First-principles data

Formula & Symmetry & Case & Functional & Remark & Result & measured \\
\hline
Ba$_{3}$Ge$_{6}$O$_{9}$N$_{4}$ & P3 & - & r²SCAN & signs depend on the cell's orientation & Pockels coefficient r$_{51}$ 0.67 pm/V; Pockels coefficient r$_{41}$ 0.37 pm/V; Pockels coefficient r$_{33}$ 0.31 pm/V; Pockels coefficient r$_{22}$ 0.29 pm/V; Pockels coefficient r$_{13}$ 0.12 pm/V; Pockels coefficient r$_{11}$ -0.06 pm/V & - \\
NiPb & P4/nmm & - & r²SCAN & - & bulk modulus 57 GPa & - \\
CdCl2-type CdBr2 & R-3m & - & r²SCAN+rVV10 & - & average volume per atom 28.8 Å^3/atom & - \\
Ba2PuO5 & C2/c & - & r²SCAN & - & size of the spin moment per plutonium atom with spin-orbit interaction included 1.78 μB & - \\
Pt$_{2}$Ge(10$\bar{1}$0)/TmTl(110) & - & - & r²SCAN+rVV10 & - & ideal work of separation 3.22 J/m²; shortest interfacial contact distance 2.68 Å; work function difference (Pt$_{2}$Ge minus TmTl) 1.29 eV & - \\
double perovskite barium manganese tungstate & - & - & r²SCAN+U & - & Néel temperature 8.9 K; MFA critical temperature T$_{c}$ 16 K; Θ$_{CW}$ -51 K; spin-wave bandwidth 3.4 meV & Néel temperature = 8 K (give or take 1, by magnetic susceptibility, on a powder), Curie-Weiss temperature = -63 K (from the magnetic susceptibility, on a powder) \\
Cs$_{5}$Sb$_{2}$Br$_{12}$ & C2/m & - & r²SCAN+rVV10 & - & total m$_{s}$ (with SOC) 0.89 μB per formula unit & - \\
Zn3Al2Se6 & R3 & - & r²SCAN & - & band gap pressure coefficient 100 meV/GPa; calculated dE_g/d ln V -4.60 eV; calculated volume deformation potential of the minimum direct band gap -4.68 eV; bulk modulus (K) 46.0 GPa & - \\
FePdTeO$_{6}$ & P4$_{2}$nm & - & r²SCAN+U & - & in-plane (ab) hole effective mass 2.5 mₑ; hole effective mass along c 4.1 mₑ & - \\
Sr$_{3}$YFeO$_{6}$ & R$\bar{3}$c & 600 K & r²SCAN+U & - & median mean free path of heat-carrying phonons 11 nm; median group speed of heat-conducting phonon modes 3.2 km/s; median τ$_{ph}$ (heat carriers) 2.9 ps & - \\
wurtzite InN & - & - & HSE06 with spin–orbit coupling & - & intrinsic thermopower at 600 K with a scattering rate proportional to the density of states -490 μV/K; intrinsic thermopower at 900 K with a scattering rate proportional to the density of states -303 μV/K & - \\
TaV$_{2}$Ru$_{3}$ & P4/mmm & - & r²SCAN & - & plasma energy 4.33 eV; RMS Fermi velocity 3.71 ×10⁵ m/s; ρλ 11.6 ×10⁻¹⁶ Ω m²; lowest plasma frequency ω$_{p}$ 2.40 eV; highest plasma frequency ω$_{p}$ in any direction 5.03 eV; ρλ along the most favorable axis 8.94 ×10⁻¹⁶ Ω m² & - \\
Ag$_{5}$VS$_{4}$F$_{2}$ & Amm2 & - & r²SCAN & - & highest infrared-active longitudinal optical mode frequency 478 cm-1 & - \\
6R-CaSi$_{2}$ & R$\bar{3}$m & mobile holes (h⁺) & HSE06 with spin–orbit coupling & - & thermopower at 600 K for a doping level of 1e+18 cm⁻³ -21 μV/K; thermopower at 600 K for a doping level of 1e+19 cm⁻³ -21 μV/K; thermopower at 600 K for a doping level of 1e+20 cm⁻³ -21 μV/K & - \\
SrAu$_{2}$Ga$_{2}$Sn & - & (11$\bar{2}$0)-cut slab, around 9 angstroms thick, outermost gold swapped out for silver & HSE06 & - & calculated energy band gap 0.00 eV & - \\
LiPbPuBr$_{6}$ & P$\bar{3}$1c & - & r²SCAN+rVV10 shifted to the HSE06 gap & - & refractive index at 589 nm (E ⊥ c) 1.94; refractive index for 589 nm light polarised parallel to the c-axis 1.92 & - \\